Formula & Space group & Method & Estimated energy of Ce³⁺'s lowest 4f-5d absorption [eV] \\
\hline
GdBS$_{3}$ & Pna2$_{1}$ & PBEsol ΔSCF, scaled to measurement & 3.26 \\
GdO$_{2}$H$_{2}$Cl & P2$_{1}$/m & PBEsol ΔSCF, scaled to measurement & 3.92 \\